Measurements on C8H9NO4S (P-1, Z = 2, 296 K, diffraction) yield a unit cell volume of 477.5 Å³. Measurements on ZrOsP (ordered Fe2P type, P-62m, Z = 3) yield a unit cell volume of 138.9 Å³. Measurements on Ca2Al2SiO7 (gehlenite, P-421m, 24 atoms per cell, X-ray diffraction) yield a unit cell volume of 303 Å³. Measurements on AgSbPbS3 (P21/c, Z = 4, diffraction) yield a unit cell volume of 571.6 Å³. Measurements on MgSiO3 (Pbca, 80 atoms per cell, diffraction) yield a unit cell volume of 832.5 Å³. Measurements on YbPdAs (hexagonal ZrNiAl-type, P-62m, 9 atoms per cell, 4 K, powder neutron diffraction) yield a unit cell volume of 164.5 Å³. Measurements on LiC3ON7H4 (P-1, Z = 2, 150 K, diffraction) yield a unit cell volume of 318.7 Å³. Measurements on Co (hcp, P63/mmc, 2 atoms per cell, 298 K) yield a unit cell volume of 22.19 Å³. By experiment, one obtains for ThPb3 (Pm-3m, Z = 1, diffraction) a unit cell volume of 114.4 Å³. By experiment, one obtains for Na2B4O7 (P-1, Z = 4, 298 K, diffraction) a unit cell volume of 589.4 Å³. Measurements on In3Te3I (Pnma, 28 atoms per cell, diffraction) yield a unit cell volume of 1000 Å³. By experiment, one obtains for TaSe2 (4Hb, P63/mmc, 12 atoms per cell) a unit cell volume of 261.1 Å³. Measurements on FeNi (P4/mmm, 2 atoms per cell, diffraction) yield a unit cell volume of 22.98 Å³. By experiment, one obtains for PrMg3 (BiF3 type (D03), Fm-3m, Z = 4) a unit cell volume of 403.3 Å³. Measurements on ZrPt3 (TiNi3 type (D0_24), P63/mmc, Z = 4) yield a unit cell volume of 254.5 Å³. Measurements on CuC6O10N6H12 (P-1, 35 atoms per cell, 120 K, diffraction) yield a unit cell volume of 322.8 Å³. By experiment, one obtains for YBa2NbO6 (Fm-3m, Z = 4) a unit cell volume of 600.4 Å³. Measurements on H5C5INCl (P21/m, 26 atoms per cell, 295 K, diffraction) yield a unit cell volume of 380.3 Å³. By experiment, one obtains for NaP2H5CO6 (P21/c, 60 atoms per cell, 293 K, diffraction) a unit cell volume of 632.2 Å³. Measurements on DyNi2B2C (I4/mmm, Z = 2, diffraction) yield a unit cell volume of 131.7 Å³. By experiment, one obtains for Ni3Se2 (R32, hexagonal axes, 15 atoms per cell, single crystal, single-crystal X-ray diffraction) a unit cell volume of 228.1 Å³. Measurements on PrCo2Ge2 (CeAl2Ga2 type, I4/mmm, 10 atoms per cell) yield a unit cell volume of 166.8 Å³. By experiment, one obtains for MgSO3(H2O)6 (Mg(H2O)6SO3 type, R3, hexagonal axes, Z = 3) a unit cell volume of 613.1 Å³. Measurements on SrFe12O19 (P63/mmc, 64 atoms per cell) yield a unit cell volume of 686.3 Å³.